DFT results

Calculations on BaSrCd<sub>4</sub>O<sub>6</sub> (C2/m, No. 12) (at the lattice parameters of BaSrCa<sub>4</sub>O<sub>6</sub>) with GW (G₀W₀@HSE06) yield a theoretical smallest valence-to-conduction band gap at the same k-point of 2.211 eV. With DD-RSH-CAM, we obtain for bis(methylammonium) hexafluorosilicate (C<sub>2</sub>H<sub>12</sub>F<sub>6</sub>N<sub>2</sub>Si) (C2/c, No. 15) a theoretical smallest valence-to-conduction band gap at the same k-point of 13.78 eV. With HSE06@PBE, we obtain for anatase-type zirconium(IV) oxide a theoretical smallest valence-to-conduction band gap at the same k-point of 6.121 eV. When ZrO2 (monoclinic, P21/c) is measured, the smallest direct gap is 5.3 eV (electron energy loss spectroscopy). With GW (G₀W₀@HSE06), we obtain for CsK2Br3 (Immm) (at 2 GPa) a theoretical smallest valence-to-conduction band gap at the same k-point of 7.348 eV. Calculations on Mg<sub>2</sub>ZnO<sub>3</sub> (Immm, No. 71) (under 4 GPa) with DFT (PBEsol) yield a theoretical smallest valence-to-conduction band gap at the same k-point of 3.694 eV. With SCAN, we obtain for NaRhSe<sub>2</sub> (R-3m, No. 166) a theoretical smallest valence-to-conduction band gap at the same k-point of 1.161 eV. With r2SCAN meta-GGA, we obtain for RbKNb<sub>2</sub>O<sub>6</sub> (R3m, No. 160) a theoretical smallest valence-to-conduction band gap at the same k-point of 2.897 eV. With r²SCANh, we obtain for NaGaGeSeS3 (P1) a theoretical smallest valence-to-conduction band gap at the same k-point of 3.646 eV. Calculations on La<sub>3</sub>Cu<sub>3</sub>Sb<sub>4</sub> (I-43d, No. 220) (under 4 GPa) with HSE06 hybrid DFT yield a theoretical smallest valence-to-conduction band gap at the same k-point of 0.647 eV and a median energy of optical excitations of 2.544 eV. Calculations on CH3Cl (Cmc21) with HSE06+D3 yield a theoretical smallest valence-to-conduction band gap at the same k-point of 7.269 eV. With DFT (PBEsol), we obtain for Ca<sub>4</sub>TiN<sub>4</sub> (P-1, No. 2) (-1% axial strain in the [001] direction) a theoretical smallest valence-to-conduction band gap at the same k-point of 1.698 eV. Calculations on 4H-zinc monosulfide (-1% axial strain in the [1-100] direction) with B3PW91 yield a theoretical smallest valence-to-conduction band gap at the same k-point of 3.536 eV. In the lab, unstrained ZnS (4H, P63mc) shows a band gap of 3.85 eV. With HSE06 hybrid DFT, we obtain for platinum dinitride (PtN<sub>2</sub>) (Pa-3, No. 205) ((001)-plane biaxial strain: -1.6%) a theoretical smallest valence-to-conduction band gap at the same k-point of 3.014 eV, a strain energy of 14.37 meV atom⁻¹ and a mean biaxial stress (tension positive) of -16.39 GPa. With DD-RSH-CAM, we obtain for tetrafluorobenzene (C<sub>6</sub>H<sub>2</sub>F<sub>4</sub>) (P2<sub>1</sub>/c, No. 14) (under 8 GPa) a theoretical smallest valence-to-conduction band gap at the same k-point of 7.085 eV. Calculations on Cd<sub>2</sub>Be<sub>4</sub>Se<sub>3</sub>Te<sub>3</sub> (P3m1, No. 156) ((0001)-plane biaxial strain: +2.4%) with DFT (PBEsol) yield a theoretical smallest valence-to-conduction band gap at the same k-point of 0.686 eV. Calculations on CdZn<sub>2</sub>O<sub>3</sub> (Imm2, No. 44) with HSE06 hybrid DFT yield a theoretical smallest valence-to-conduction band gap at the same k-point of 1.703 eV.